Computed values

We ran r2SCAN on ordered Ba₀.₂₅Sr₀.₇₅Al₂ (P3m1) and found that its calculated band-gap energy is 0.00 eV.

When Mg3Pd4Zn2 (P-3m1) is calculated with BEEF-vdW, the calculated band-gap energy is 0.00 eV.

We ran r2SCAN+rVV10 on Sr4Ir (Cmce) and found that its calculated band-gap energy is 0.00 eV.

We ran HSE06 on MgAl2TeSe3 (R3m) and found that its calculated band-gap energy is 1.98 eV.

When H₅NdOs (Cmcm) is calculated with HSE06 (remark: 4f levels left out), the calculated band-gap energy is 2.49 eV.

When Fr2NaNpCl6 (Fm-3m) is calculated with HSE06, the calculated band-gap energy is 3.75 eV.

When ordered CuGaTe₁.₅Se₀.₅ (C2) is calculated with HSE06, the calculated band-gap energy is 1.34 eV.

We ran LDA on La2Zn2PSbO2 (P4mm) (+3% uniaxial strain along [100]) and found that its calculated band-gap energy is 0.00 eV.

We ran HSE06 on AgAuInPd (I-4m2) ((100) plane strained biaxially by -2.4%) and found that its calculated band-gap energy is 0.00 eV.

When Ga₂Mg₆Ni (P-62m) is calculated with HSE06, the calculated band-gap energy is 0.00 eV.

When Be₃Cd₄P₁₆Sn₈Ti (I-4) is calculated with r2SCAN, the calculated band-gap energy is 0.28 eV.

We ran RS-DDH on AgPb₂S₄Y (P2/m) (lattice parameters set to YAgSn₂S₄ values) and found that its calculated band-gap energy is 1.57 eV.

When C22H28Cd2Cl2N4O6 (P-1) is calculated with r2SCAN+rVV10, the calculated band-gap energy is 3.89 eV.

When cadmium titanate (CdTiO₃) (R3c) is calculated with SG4, the calculated band-gap energy is 2.49 eV. Experiment gives CdTiO3 (Pnma) a band gap of 2.8 eV (powder, diffuse reflectance).

When BeS₂Zn (110) (I-42d) (5.4 Å slab) is calculated with HSE06, the calculated band-gap energy is 3.67 eV.

When Sr3Sc4O9 (R3) is calculated with r2SCAN, the calculated band-gap energy is 4.07 eV.